Computed values

* MgSbO₂Cl (#11): r2SCAN volume per atom 16.4 Å3/atom
* Mg₃Zn₃SnO₈ (#12): r2SCAN volume per atom 10.5 Å3/atom
* ordered CdS₀.₇₅Se₀.₂₅ (#139): PBEsol volume per atom 20.2 Å3/atom
* NaSmP₂S₆ (#14): PBE volume per atom 23.0 Å3/atom; vs measured: volume 21.80 Å³/atom (diffraction)
* ordered W₀.₅Mo₀.₅Rh (#65): OFR2 volume per atom 14.4 Å3/atom
* Y2Br5 (P21/m): r²SCAN+rVV10 volume per atom 29.1 Å3/atom
* Au₇Cu (#225): r2SCAN volume per atom 16.9 Å3/atom
* 413 MAX phase AlTi₄N₃: revPBE+D3 volume per atom 10.8 Å3/atom; vs measured: volume 11.33 Å³/atom (diffraction)